Simulation summary

compound	symmetry	theory	remark	volume per atom [A^3/atom]	lab value
YO2	I41/amd	DFT-PBEsol	-	17.1	YO2 (P21/c): volume 17.16 Å³/atom (diffraction)
orthorhombic Ag3SeF2	Immm, orthorhombic	SevenNet-0 (machine-learned potential)	doubtful: it relaxed to a cell whose proportions differ from the given one's by over 8%	17.3	-
triclinic C2H8Cl2N4O2Zn	P-1, triclinic	r²SCAN+rVV10	-	10.9	-
monoclinic VS4Br	C2/c, monoclinic	r²SCAN+rVV10	-	22.4	-